Ba2ZrGeO6 (Fm-3m, No. 225) (constrained to the Ba2ZrSnO6 lattice) was studied in HSE, where its calculated E_gap equals 4.57 eV.

Within r²SCAN, ThMo6S8 (R-3) is found to have an E_f of -1.10 eV atom⁻¹.

Within HSE06+D3, Cu3TaTeSe3 (R3m, No. 160) is found to have a calculated lowest direct bandgap of 2.71 eV, a calculated band-gap energy (incl. SOC) of 1.99 eV, a volumetric mass density of 6.84 g/cm3 and an energy above the convex hull of competing phases of 17 meV per atom.

U2ScB6C3 (P6/mmm) was studied in r²SCAN, where its E_f equals -0.59 eV atom⁻¹.

ZnMnS2 (P-4m2, No. 115) (temperature: 300) was studied in HSE (remark: without scattering by spins), where its largest principal value of the lattice thermal conductivity tensor at 300 K (HSE06, phonon BTE) equals 24.53 W/m-K, its average lattice thermal conductivity without isotope scattering at 300 K from the Boltzmann transport equation using HSE06 equals 25.32 W/m-K, its κ_lat (a axis, 300 K, HSE06 BTE) equals 24.53 W/m-K, its b-axis lattice thermal conductivity at 300 K (HSE06, phonon BTE) equals 24.53 W/m-K and its κ_L along c at 300 K (HSE06, phonon BTE) equals 23.85 W/m-K.

C20H14ClNO2 (P-1) was studied in r2SCAN+rVV10 shifted to the HSE06 gap, where its n_∞ equals 1.91, its optical dielectric constant equals 3.64, its refractive index at a wavelength of 589 nm equals 2.03, its optical anisotropy Δn in the long-wavelength limit equals 0.420, its birefringence Δn at 589 nm equals 0.593 and its constringence equals 7.6.

MgVO3 (Cmcm, No. 63) (absolute temperature 600 K) was studied in r2SCAN+U, where its cutoff frequency for 50% of the phonon heat transport equals 73 cm^-1 and its cutoff frequency for 90% of the phonon heat transport equals 485 cm^-1.

A chlorine atom occupying an oxygen lattice site (ClO) in Ga4TiO8 (C2/m, No. 12) (4i site, fractional coordinates 0.44, 0, 0.08, growth regime where this defect forms most readily) was studied in r2SCAN with HSE06 band edges (remark: further charges may be stable), where its E_f(q = +1, E_F = E_VBM) equals -2.42 eV.

La3Se4 (I-43d, No. 220) was studied in r2SCAN+rVV10, where its E_f equals -2.33 eV atom⁻¹. In experiments on it, the formation enthalpy is -1340 kJ/mol (298 K).

Within r²SCAN, the 119Sn Mössbauer spectrum of SrLaMnSnO6 (P1, No. 1) is found to have an average Mössbauer isomer shift (IS) referenced to CaSnO3 or SnO2 of 0.19 mm/s.

Within r²SCAN, Sc2ZrAg6 (C2/m, No. 12) is found to have a CIELAB lightness of 77, an a* (CIELAB colour) of 0.00, a b* of 4 and a C* (CIELAB color) of 4.

Within SevenNet-0 (machine-learned potential), Co5CuIn6 (Cmmm, No. 65) (remark: without LO-TO splitting) is found to have a top zone-centre optical mode of 204 cm^-1.

BiMo2O7(O3) (P21/m, No. 11) was studied in r2SCAN+rVV10, where its in-plane hole effective mass m*_h,∥ equals 18 mₑ, its hole density-of-states effective mass equals 9.8 mₑ, its N_v at 300 K equals 7.8e+20 per cm³, its ΔE to next VB (same spin) equals 0.00 eV and its separation of the valence-band edges of the two spin channels equals 0.80 eV.

TaRu27Si26 (Pm-3m, No. 221) was studied in r²SCAN, where its K_0 equals 281 GPa.

Sr2CaZnN (P4/mmm, No. 123) was studied in r2SCAN+rVV10, where its ρ × λ (worst axis) equals 60.2 ×10⁻¹⁶ Ω m².

Within r2SCAN+rVV10, VS2 (P63mc) is found to have a total magnetic moment per atom of 0.00 Bohr magnetons per atom.

Within r²SCAN, Mg3IrPd2Sn3 (P-62m) is found to have an electronic density of states N(E_F) with SO coupling of 0.34 per eV per atom.

Within PET-OMAD-S (machine-learned potential), Y4GeBiSe2 (Imma, No. 74) (ordered, space group Imma, 46% unlike pairs) is found to have an E_f of -1.43 eV atom⁻¹.

Within r²SCAN, GaSnO(BO3) (Pnma, No. 62) is found to have a mean on-site force constant Φ_ii of Ga of 292 N/m, a mean on-site force constant Φ_ii of Sn of 163 N/m, a mean on-site force constant Φ_ii of B of 608 N/m and a mean on-site force constant Φ_ii of O of 309 N/m.

rutile-type palladium(II) fluoride (P42/mnm, No. 136) was studied in r²SCAN, where its mean Pd Bader volume equals 15.0 Å^3 and its mean F Bader volume equals 13.6 Å^3.

CsRb2AuO (P4/mmm, No. 123) was studied in r2SCAN+rVV10, where its ρ × λ (worst axis) equals 600 ×10⁻¹⁶ Ω m².

SiS (Cmc21) was studied in r2SCAN+rVV10 and r2SCAN, where its wavenumber ν̃ of the most intense IR line equals 470 cm^-1, its band strength A of the most intense IR absorption equals 401 km/mol, its total integrated IR intensity equals 459 km/mol and its highest polar LO phonon frequency equals 596 cm^-1.

ZnGaCr4S8 (F-43m) was studied in r²SCAN, where its CIELAB lightness equals 61, its a* (CIELAB colour) equals -2, its b* equals -2 and its C* (CIELAB color) equals 3.

Within r²SCAN, InGaAl4P6 (P3m1) (-3% biaxial strain in the (0001) plane, other dimensions held) is found to have a frequency of the lowest Γ-point optical mode (negative values denote imaginary frequencies) of 45.49 cm^-1, a one-third of the trace of the high-frequency dielectric tensor of 7.898, an isotropically averaged refractive index n(λ → ∞) of 2.810 and a refractive index difference n_e − n_o of 0.052.